Simulation summary

We ran r2SCAN+rVV10 on Y6C2Bi3 (space group I4/mmm, No. 139) and found that its bulk modulus is 68 GPa. When a niobium self-interstitial in ScNbO4 (scandium niobate) (space group Pnc2, No. 30) is calculated with HSE06 (remark: further charges may be stable), the transition level above valence band (+5/+4) is 2.83 eV, the transition level below conduction band (+5/+4) is 2.09 eV, the transition level above valence band (+4/+3) is 2.87 eV, the transition level below conduction band (+4/+3) is 2.05 eV, the transition level above valence band (+3/+1) is 3.57 eV and the transition level below conduction band (+3/+1) is 1.35 eV. We ran r²SCAN on AgPtAsS2 (space group Cmc21) and found that its shear modulus is 24.8 GPa, its Young's modulus is 68.9 GPa, its Poisson ratio is 0.39, its density is 7.57 g/cm³, its hydrostatic bulk modulus is 102 GPa and its universal anisotropy index is 6.1. When CsMo3Br3Cl4 (space group P-31c, No. 163) is calculated with r2SCAN+U+rVV10 shifted to the HSE06 gap, the refractive index at 589 nm (across c) is 2.34 and the refractive index at 589 nm (along c) is 2.31. When conduction-band electrons in GaBF4 (space group Pnma, No. 62) is calculated with r2SCAN with spin–orbit coupling, the highest power factor over relaxation time (300 K) is 7.8 ×10¹⁰ W/(m K² s), the highest power factor over relaxation time (600 K) is 24 ×10¹⁰ W/(m K² s) and the highest power factor over relaxation time (900 K) is 39 ×10¹⁰ W/(m K² s). We ran r2SCAN+rVV10 on Ba4Te2SeS (space group P2/m, No. 10) and found that its field gradient Vzz (Se) is -1.60 ×10²¹ V/m², its field gradient's asymmetry (Se) is 0.35, its field gradient Vzz (S) is -0.66 ×10²¹ V/m², its field gradient's asymmetry (S) is 0.39, its quadrupole coupling size (S) is 1.10 MHz and its highest NQR line (S) is 0.564 MHz. When FeNb4Se8 (space group P63/mmc) is calculated with r²SCAN, the mean Bader basin volume (Fe) is 11.5 Å³, the mean Bader basin volume (Nb) is 14.3 Å³ and the mean Bader basin volume (Se) is 25.3 Å³. When CsIn3O5 (space group Pnma, No. 62) is calculated with r²SCAN, the share of In s in the conduction edge is 39.5 %. When glassy 69.9HfO2-20.8MgO-5.5Nb2O5-3.8Al2O3 (mol%) is calculated with r2SCAN+rVV10 (remark: a learned potential made the glass), the density is 7.83 g/cm³. We ran r²SCAN on Ti5CrSb2 (space group I4/mcm, No. 140) and found that its volume is 17.7 Å³ per atom. When Mg3AuZn2 (space group Cmmm, No. 65) is calculated with r²SCAN, the plasma frequency is 8.00 eV, the rms Fermi velocity is 12.3 ×10⁵ m/s, the resistivity times mean free path is 9.86 ×10⁻¹⁶ Ω m², the lowest plasma frequency is 7.97 eV, the highest plasma frequency is 8.04 eV and the resistivity times mean free path along best axis is 9.74 ×10⁻¹⁶ Ω m². When NbO(AsO4) (space group P4/n, No. 85) (at 300 K) is calculated with r²SCAN, the cubic forces at classical thermal displacements percent of harmonic is 14, the four phonon percent of heat carrying phonons scattering is 6 and the tunnelling percent of conductivity is 3. We ran HSE06 on chalcopyrite lithium gallium selenide and found that its elastic Debye temperature is 252.9 K. We ran r2SCAN+rVV10 on TlAgOsCl6 (space group C2, No. 5) and found that its band centre from the valence band top (filled shells, Os 5d) is -3.54 eV, its electrons per atom (filled shells, Cl 3p) is 5.4 and its band centre from the valence band top (filled shells, Cl 3p) is -3.55 eV. When BaFeF4 (space group Cmc2_1, No. 36) is calculated with HSE06, on the structure from r2SCAN+rVV10, of the electrons alone, at long wavelengths, the birefringence is 0.037 and the refractive index is 1.549. We ran r2SCAN with spin–orbit coupling on holes in CaMgO2 (space group Pnma) and found that its highest power factor over relaxation time (300 K) is 24 ×10¹⁰ W/(m K² s), its highest power factor over relaxation time (600 K) is 55 ×10¹⁰ W/(m K² s) and its highest power factor over relaxation time (900 K) is 73 ×10¹⁰ W/(m K² s). When AgHg2AlSe4 (space group I-42m, No. 121) is calculated with r2SCAN+rVV10, the bulk modulus is 56 GPa. When AgInSiSe4 (space group I-4, No. 82) (at 300 K) is calculated with r2SCAN+rVV10, the cubic forces at classical thermal displacements percent of harmonic is 19, the four phonon percent of heat carrying phonons scattering is 16 and the tunnelling percent of conductivity is 3. When an AlGaN2(010) [wurtzite (10-10)]/platinum(II) sulfide (112) stack, lattice match 2 is calculated with r2SCAN+rVV10, the work of separation is 1.69 J/m², the shortest distance across is 2.11 Å and the interface dipole is -0.698 eV. We ran r²SCAN on the (103) surface of BaMg2InGa (space group I4mm) (ending in Mg over Ga) and found that its work function is 3.19 eV. When P3221 SiO2(10-10) on Pnma GdAlO3(001) is calculated with r2SCAN+rVV10 with HSE06 band edges (remark: 4f levels left out), the valence offset (film less substrate) is -1.52 eV and the conduction offset (film less substrate) is -0.493 eV. We ran r²SCAN on Tl2NaInF6 (space group I4/m, No. 87) and found that its lowest optical phonon at the zone centre (negative if imaginary) is 12.90 cm⁻¹, its mean electronic relative permittivity is 2.853, its long-wavelength refractive index (mean over directions) is 1.689 and its birefringence (extraordinary less ordinary index) is 0.002. When p-type carriers in 1T-zirconium disulfide is calculated with HSE06 with spin–orbit coupling, the Seebeck coefficient at 300 K (doping 1e+18 per cm³) is 573 μV/K, the Seebeck coefficient at 300 K (doping 1e+19 per cm³) is 375 μV/K, the Seebeck coefficient at 300 K (doping 1e+20 per cm³) is 176 μV/K and the Seebeck coefficient at 300 K (doping 1e+21 per cm³) is 42 μV/K. We ran r²SCAN on 15R-zinc sulfide (at 600 K) and found that its cubic forces at classical thermal displacements percent of harmonic is 30, its four phonon percent of heat carrying phonons scattering is 34 and its tunnelling percent of conductivity is 3. When MgScCu (space group P-62m, No. 189) (on the lattice of MgScRh) is calculated with r2SCAN+rVV10, the density of states within about 0.2 eV of the Fermi level is 0.865 states/eV per atom. When La2RhSi3 (space group P6/mmm, No. 191) is calculated with r²SCAN, the electrons per atom (filled shells, Si 3p) is 2.9 and the band centre from the Fermi level (filled shells, Si 3p) is -3.06 eV. When Ba2Ag3Ga4Al (space group P-4m2) is calculated with r²SCAN, the electrons per atom (filled shells, Ba 5p) is 6.0, the band centre from the Fermi level (filled shells, Ba 5p) is -13.46 eV, the electrons per atom (filled shells, Ag 4d) is 9.7, the band centre from the Fermi level (filled shells, Ag 4d) is -5.11 eV, the electrons per atom (filled shells, Ga 4s) is 1.4 and the band centre from the Fermi level (filled shells, Ga 4s) is -5.98 eV. We ran r2SCAN with HSE06 band edges on P vacancy in ZnInPS (space group R3m) (remark: further charges may be stable) and found that its unpaired electrons (charge +1) is 0.00, its unpaired electrons (charge 0) is 1 and its unpaired electrons (charge -1) is 0.00. Experiment gives GdIr2 (Fd-3m) a formation enthalpy of -210 kJ/mol, or -0.71 eV/atom (powder, direct synthesis calorimetry). When C15 GdIr2 is calculated with AM05, the formation energy is -0.74 eV per atom. We ran HSE06 on CoNi4Cu3 (space group P2/m, No. 10) (+2% biaxial strain in the (001) plane) and found that its density of states within about 0.2 eV of the Fermi level is 0.280 states/eV per atom, its spin polarisation near the Fermi level is -19.51 % and its largest spin moment on one atom is 2.252 μB. When melilite-type Pr2Be2GeO7 is calculated with r²SCAN, the bulk over shear modulus is 1.92, the longitudinal sound speed is 6.88 km/s, the transverse sound speed is 3.81 km/s, the mean sound speed is 4.25 km/s, the Debye temperature is 553 K and the minimum lattice thermal conductivity is 1.5 W/(m K). We ran r²SCAN on CoNi2InC (space group P4/mmm) and found that its colour CIELAB (L*) is 71, its colour CIELAB (a*) is 0.00, its colour CIELAB (b*) is 11 and its colour CIELAB (C*) is 11.